{"compound": "LaYSn6", "space_group": "No. 123", "method": "r²SCAN", "interband part of Im ε(ω) at a photon energy of 3 eV": 12, "interband part of Im ε(ω) at a photon energy of 5 eV": 7.4}
{"compound": "ScRh4Zn3", "space_group": "No. 166", "method": "r²SCAN", "net magnetization [μB/atom]": 0.00}
{"compound": "Y4AsP2", "space_group": "No. 11", "system": "substitutional lutetium on the yttrium site (next to 4 P), 1 in 16", "method": "r²SCAN", "substitution energy E_sub [eV]": 0.34}
{"compound": "TiMnAu6", "space_group": "No. 123", "method": "BEEF-vdW", "volume per atom [Å³/atom]": 18.2}
{"compound": "TlBiGeS3", "space_group": "No. 11", "method": "r2SCAN+rVV10 shifted to the HSE06 gap", "n (λ = 589 nm, E at 6° to c)": 3.87, "RI at 589 nm (almost normal to the bc plane)": 4.11, "refractive index at 589 nm for light polarized along b": 4.61}
{"compound": "In2Sn2Bi", "space_group": "No. 164", "method": "r2SCAN+rVV10", "Sn 5p electron count per atom (filled states)": 2.2, "Sn 5p-band center vs. E_F (occupied states) [eV]": -3.33, "Bi 6s electron count per atom (filled states)": 1.9, "Bi 6s-band center vs. E_F (occupied states) [eV]": -10.81, "Bi 6p electron count per atom (filled states)": 3.0, "Bi 6p-band center vs. E_F (occupied states) [eV]": -3.06}
{"compound": "VCr4Mn5", "space_group": "P4/mmm", "method": "r2SCAN + SOC", "V orbital moment for magnetization along the c axis [Bohr magnetons]": -0.022, "V orbital magnetic moment (spin quantization axis along a) [Bohr magnetons]": -0.021}
{"compound": "TiTa2Si6", "space_group": "No. 21", "method": "r²SCAN", "Ti 3d electron count per atom (filled states)": 3.2, "Ti 3d-band center vs. E_F (occupied states) [eV]": -2.16, "Ta 5d electron count per atom (filled states)": 4.4, "Ta 5d-band center vs. E_F (occupied states) [eV]": -3.04, "Si 3p electron count per atom (filled states)": 2.7, "Si 3p-band center vs. E_F (occupied states) [eV]": -4.39}
{"compound": "Janus SnSeS", "space_group": "No. 156", "system": "interstitial hydrogen atom", "method": "DD-RSH-CAM", "remark": "further charges may be stable", "E(+1/0) - E_VBM [eV]": 1.84, "E_CBM - E(+1/0) [eV]": 0.03}
{"compound": "SrMg2H6", "space_group": "P4/mmm", "method": "r²SCAN", "energy cost of H2 loss [eV per molecule]": 0.78, "first-step weight loss due to H2 release [%]": 1.42}
{"compound": "B2 TiRu", "space_group": "No. 221", "system": "-4.5% uniaxial strain along [111]", "method": "OFR2", "volume per atom [Å³/atom]": 14.0, "experiment": "unstrained TiRu (Pm-3m): volume 14.42 Å³/atom (diffraction)"}
{"compound": "SrCuScSe2S", "space_group": "No. 63", "system": "at 600 K", "method": "r²SCAN", "lattice thermal conductivity [W/(m K)]": 1.5, "lattice contribution to thermal conductivity in the isotopically pure limit [W/(m K)]": 1.5, "phonon thermal conductivity for a grain size of 100 nm [W/(m K)]": 1.3, "lattice thermal diffusivity α_L [mm²/s]": 0.80, "constant-volume heat capacity [MJ/(m³ K)]": 1.89, "heat-capacity-weighted anharmonic phonon linewidth as a percentage of frequency": 5.8}